With r²SCAN, we obtain for MgCoSi3 (Cmmm) a dNN(Co–Si) of 2.21 Å and a dNN(Mg–Co) of 2.88 Å. Calculations on CsNaC2 (Pbcm) with r²SCAN yield an average atomic basin volume of cesium from Bader analysis of 39.1 Å3, an average atomic basin volume of sodium from Bader analysis of 9.5 Å3 and an average atomic basin volume of carbon from Bader analysis of 22.4 Å3. Calculations on In3AlS6 (Cm) with r2SCAN+D3(BJ) yield a lowest Γ-point phonon frequency excluding acoustic modes (imaginary reported as negative) of -37.33 cm-1. Calculations on Rb2AuF6 (C2/m) with r²SCAN yield an average atomic basin volume of rubidium from Bader analysis of 24.1 Å3, an average atomic basin volume of gold from Bader analysis of 13.2 Å3 and an average atomic basin volume of fluorine from Bader analysis of 14.8 Å3. With r2SCAN with spin–orbit coupling, we obtain for valence-band holes in Ca3UO6 (R-3) a Seebeck coefficient S at T = 900 K and doping concentration 1e+18 cm⁻³ of 786 μV/K, a Seebeck coefficient S at T = 900 K and doping concentration 1e+19 cm⁻³ of 588 μV/K, a Seebeck coefficient S at T = 900 K and doping concentration 1e+20 cm⁻³ of 390 μV/K and a Seebeck coefficient S at T = 900 K and doping concentration 1e+21 cm⁻³ of 194 μV/K. With r2SCAN+rVV10, we obtain for Ga7Te10(11-20) (R32) (Te-terminated, with 2 Te beneath, from the bulk band edges) a surface electron affinity of 3.93 eV. With r2SCAN with HSE06 band edges, we obtain for a H interstitial (H_i) in AgMg2InS4 (I-42m) (in the growth regime where the defect forms most readily) a defect formation energy ΔHD,q (q = +1, EF = EV) of -0.12 eV and a defect formation energy ΔHD,q (q = -1, EF = EV) of 4.05 eV. With r²SCAN, we obtain for barium monoferrite (BaFe2S4) a magnetization M of 0.00 μB per atom. With r2SCAN+rVV10, we obtain for alpha-SrAl2O4 a lattice constant a of 5.154 Å, a unit cell dimension b of 8.771 Å, a c of 8.397 Å and a β of 93.52 degrees. In the lab, it shows a = 8.444, b = 8.822, c = 5.16 Å (298 K, powder diffraction, on the paper's own axes). Calculations on In4AlN3Sb2 (Imm2) with GGA-PBEsol yield a ΔEf of -0.02 eV per atom. Calculations on a substitutional La impurity at the Ba site (LaBa) in Ba2Ag3Sn5 (C222) (substituted fraction x = 1/6) with r²SCAN yield an electronic density of states near the Fermi level (within about 0.4 eV) of 0.368 states/eV per atom. Calculations on an Ag vacancy (VAg) in AgIr(SO4)2 (C2/m) (in the growth regime where the defect forms most readily) with r2SCAN with HSE06 band edges (remark: further charges may be stable) yield a formation energy for EF in the middle of the band gap of -0.72 eV.